Benchmark for alpha-PbF2 (Pnma)

Cohesive energy: calculated: r2SCAN+rVV10 4.22 eV/atom; DFT-PBE 4.1 eV/atom; DFT (r2SCAN) 4.08 eV/atom | lab: 244.2 kcal/mol, or 3.53 eV per atom (PbCl2 type)
Volume: calculated: DFT-PBE 16.88 Å³/atom; DFT (r2SCAN) 15.96 Å³/atom; DFT-PBEsol 15.73 Å³/atom; PET-OMAD-S (machine-learned potential) 15.76 Å³/atom; PBE0 16.55 Å³/atom; hybrid DFT (HSE06) 16.61 Å³/atom; SevenNet-l3i5 (machine-learned potential) 16.86 Å³/atom; PET-MAD-S 1.6 (machine-learned potential) 16.09 Å³/atom; the RPA on the volume (on PBEsol's orbitals) 15.91 Å³/atom; DFT (LDA) 14.84 Å³/atom; HSE06+D3 15.85 Å³/atom; r2SCAN+rVV10 15.56 Å³/atom; vdW-DF-cx 15.99 Å³/atom; SevenNet-0 (machine-learned potential) 16.77 Å³/atom | lab: 15.91 Å³/atom (diffraction); 16.01 Å³/atom (diffraction)
Formation energy: calculated: PBE0 -2.401 eV/atom; DFT (r2SCAN) -2.557 eV/atom; DFT-PBEsol -2.349 eV/atom; PET-MAD-S 1.6 (machine-learned potential) -2.588 eV/atom; r2SCAN+rVV10 -2.591 eV/atom; SevenNet-0 (machine-learned potential) -2.35 eV/atom; hybrid DFT (HSE06) -2.378 eV/atom; r2SCANh -2.56 eV/atom; DFT (LDA) -2.512 eV/atom; DFT-PBE -2.364 eV/atom; rev-vdW-DF2 -2.474 eV/atom; HSE06+D3 -2.378 eV/atom | lab: -664 kJ/mol, or -2.294 eV/atom (formation enthalpy, orthorhombic); -677 kJ/mol, or -2.34 eV/atom (formation enthalpy, orthorhombic); -676.97 kJ/mol, or -2.3388 eV/atom (formation enthalpy, alpha, 298.15 K)
Bulk modulus: calculated: DFT-PBEsol 51.43 GPa; r2SCAN+rVV10 60 GPa; DFT (r2SCAN) 52 GPa; PET-OMAD-S (machine-learned potential) 46.54 GPa | lab: 47 GPa (cotunnite type, orthorhombic, high-pressure synchrotron powder XRD)
Entropy at 300 K: calculated: DFT-PBEsol 111 J/(K mol PbF2); DFT (r2SCAN) 110.2 J/(K mol PbF2); PET-OMAD-S (machine-learned potential) 112.7 J/(K mol PbF2) | lab: 110.5 J/(mol K) (standard entropy, orthorhombic); 112.97 J/(mol K) (standard entropy, alpha, 298.15 K); 27 cal/(mol K) (standard entropy, α, 298 K)
Density: calculated: DFT-PBEsol 8.617 g/cm³; DFT-PBE 8 g/cm³; HSE06+D3 8.56 g/cm³; PBE0 8.2 g/cm³; DFT (r2SCAN) 8.5 g/cm³; r2SCANh 8.52 g/cm³; rev-vdW-DF2 8.441 g/cm³; r2SCAN+rVV10 8.72 g/cm³; hybrid DFT (HSE06) 8.17 g/cm³ | lab: 8240 kg/m³, or 8.24 g/cm³ (orthorhombic, 298 K)